Simulation summary

When LaYAl2 (space group P4/mmm, no. 123) is calculated with PET-OMat-S (machine-learned potential), the average volume per atom is 25.4 A^3/atom.

We ran hybrid DFT (HSE06) on TiPt2Al5 (space group I4/mmm, no. 139) (-1.2% uniaxial strain along [100]) and found that its average volume per atom is 15.0 A^3/atom.

When Bi3Ir8Sb5Se6S2 (space group P1, no. 1) is calculated with DFT (r2SCAN), the average volume per atom is 20.6 A^3/atom.

When Hf4GaP (space group I422, no. 97) is calculated with DFT (r2SCAN), the average volume per atom is 18.5 A^3/atom.

We ran PET-OMat-S (machine-learned potential) on Mn2SnPb3 (space group Fmm2, no. 42) (-1.2% biaxial strain in the (001) plane) and found that its average volume per atom is 22.6 A^3/atom.

We ran DFT (r2SCAN) on TlNbO3 (space group R3m) and found that its average volume per atom is 13.9 A^3/atom.

When RbLa2CoO5 (space group P4/mbm) is calculated with r2SCAN+U, the average volume per atom is 15.3 A^3/atom.

We ran OFR2 on ScZn4Al (space group F-43m, no. 216) and found that its average volume per atom is 15.6 A^3/atom.

We ran DFT (r2SCAN) on YCuP2 (space group P4/nmm, no. 129) and found that its average volume per atom is 16.9 A^3/atom. In the lab, YCuP2 (Cmme) shows a volume of 17.13 Å³/atom (diffraction).

We ran DFT (r2SCAN) on Sc8Al (space group Cmcm, no. 63) and found that its average volume per atom is 23.5 A^3/atom.

We ran vdW-DF-cx on InTa2Nb6S24 (space group C2/m, no. 12) and found that its average volume per atom is 18.2 A^3/atom.

We ran DFT (r2SCAN) on CaTcF6 (space group P312, no. 149) and found that its average volume per atom is 14.7 A^3/atom.

When CdZn4Se3Te2 (space group Cm, no. 8) (+1.6% biaxial strain in the (001) plane) is calculated with DFT (r2SCAN), the average volume per atom is 26.5 A^3/atom.

We ran DFT (r2SCAN) on CaAg2RuF8 (space group P2/m, no. 10) and found that its average volume per atom is 14.5 A^3/atom.

When Cu15O8 (space group R-3m, no. 166) is calculated with DFT (r2SCAN), the average volume per atom is 12.7 A^3/atom.

When Ti3Cd (space group P63/mmc, no. 194) is calculated with DFT (LDA), the average volume per atom is 16.6 A^3/atom.

When SrIr2CuGa4 (space group R-3m, no. 166) is calculated with DFT (r2SCAN), the average volume per atom is 17.9 A^3/atom.

When Ba5P5Br3 (space group C2/m, no. 12) is calculated with r2SCAN+rVV10, the average volume per atom is 32.6 A^3/atom.

We ran DFT (PBEsol) on GaAl2PAs2 (space group Imm2, no. 44) (-2% biaxial strain in the (100) plane) and found that its average volume per atom is 21.4 A^3/atom.

When USi2 (space group I41/amd) is calculated with DFT (PBE), the average volume per atom is 18.0 A^3/atom. Experiment gives USi2 (I41/amd) a volume of 18.14 Å³/atom (diffraction).

When monoclinic lithium carbonate is calculated with PET-OMATPES (a learned potential that was trained on r2SCAN), at its own relaxed structure and not DFT's, the average volume per atom is 9.6 A^3/atom. Experiment gives it a volume of 9.88 Å³/atom (diffraction).

When Sr6As2PTe (space group P21/c, no. 14) is calculated with r2SCAN+rVV10, the average volume per atom is 35.7 A^3/atom.

We ran r2SCAN+rVV10 on ordered In0.5Ga0.5F3 (space group R-3, no. 148) and found that its average volume per atom is 12.4 A^3/atom.

When Sb3AsS3 (space group R-3m) is calculated with r2SCAN+D3(BJ), the average volume per atom is 25.0 A^3/atom.